Experimental results

[measured] PrFe4As12 (filled skutterudite, LaFe4P12 type, Im-3, 34 atoms per cell, single crystal, single-crystal x-ray diffraction): cell volume = 574 Å³
[measured] PtB (anti-NiAs type, P63/mmc, Z = 2): cell volume = 40 Å³
[measured] Ta2Sn2O7 (sukulaite, Fd-3m, 88 atoms per cell): cell volume = 1180 Å³
[measured] TlV3O8 (P21/m, 24 atoms per cell, diffraction): cell volume = 325 Å³
[measured] TaS2 (P63/mmc, 6 atoms per cell, powder XRD): cell volume = 115 Å³
[measured] YbCdCu4 (F-43m, Z = 4, diffraction): cell volume = 363 Å³
[measured] LiCoO2 (R-3m, hexagonal axes, 12 atoms per cell, powder X-ray diffraction): cell volume = 97 Å³
[measured] Ca6MnN5 (P63/mcm, Z = 2, powder X-ray diffraction): cell volume = 413 Å³
[measured] TmAu (Cmcm, 8 atoms per cell): cell volume = 178 Å³
[measured] Na3MoCl6 (P-31c, Z = 2, single crystal, 293 K, single-crystal X-ray diffraction): cell volume = 501 Å³
[measured] CoO (rock-salt, Fm-3m, 8 atoms per cell): cell volume = 77 Å³
[measured] Cr3GeN (P-421m, Z = 2, diffraction): cell volume = 116 Å³